First-principles data

HfHg$_{3}$Se$_{2}$Cl$_{6}$ [P2$_{1}$/c, no. 14] by r2SCAN+rVV10 -> field gradient's asymmetry (Hf) 0.66, field gradient Vzz (Se) -12.3 ×10²¹ V/m², field gradient's asymmetry (Se) 0.21
Sr2ZnBiSb [Cmc21] by r2SCAN+rVV10 -> bulk over shear modulus 1.74, longitudinal sound speed 3.33 km/s, transverse sound speed 1.90 km/s, mean sound speed 2.11 km/s, Debye temperature 197 K, minimum lattice thermal conductivity 0.39 W/(m K)
wolframite-type magnesium tungsten oxide [P2/c, no. 13] by hybrid DFT (HSE06) -> electronic permittivity 3.93, refractive index 1.98, birefringence 0.187, reflectance below the gap 0.108, electronic polarisability 7.73 Å³ per formula unit [expt.: refractive index = 2.0478 (at 633 nm, middle principal value, prism coupler)]
Zn$_{4}$Cu$_{4}$Hf [I4/mmm, no. 139], (110) surface, 11.9 Å film by rev-vdW-DF2 -> computed band gap 0.00 eV
AlZnIrTi [F$\bar{4}$3m, no. 216] by r2SCAN shifted to the HSE06 gap -> direct absorption at 589 nm 61 per μm, efficiency of an ideal solar cell 0.5 μm thick by direct absorption 12.1 %
IrNiKBr$_{6}$ [P312, no. 149] by r2SCAN+U+rVV10 -> quadrupole coupling size (Ni) 2.35 MHz, highest NQR line (Ni) 1.17 MHz, field gradient Vzz (Br) 34.7 ×10²¹ V/m², field gradient's asymmetry (Br) 0.89, quadrupole coupling size (Br) 259 MHz, highest NQR line (Br) 146 MHz
NbSrCsO$_{4}$ [P2$_{1}$/m, no. 11] by DFT (r2SCAN) -> energy above hull 76 meV/atom, cohesive energy 5.71 eV/atom, density 4.01 g/cm³
Li2 Mn1 Se4 Sn1 [I-4, No. 82], -1.5% biaxial strain in the (001) plane by BLYP -> largest spin moment on one atom 4.192 μB
Sn$_{4}$Au$_{2}$Pt [C2/m, no. 12] by DFT (r2SCAN) -> electrons per atom (filled shells, Sn 5p) 2.5, band centre from the Fermi level (filled shells, Sn 5p) -3.33 eV
Cd2Zn3SSe4 [R3m], -4.5% biaxial strain in the (11-20) plane, other dimensions held by hybrid DFT (HSE06) -> computed band gap 2.03 eV
Ag$_{5}$Ir$_{2}$La$_{4}$ [P2/m, no. 10] by DFT (r2SCAN) -> energy of formation -0.42 eV per atom
rock salt lead(II) selenide, gadolinium replacing lead, 1 in 16 by DFT (PBEsol) (remark: doubtful) -> net spin moment of the cell 6.875 μB, largest spin moment on one atom 6.877 μB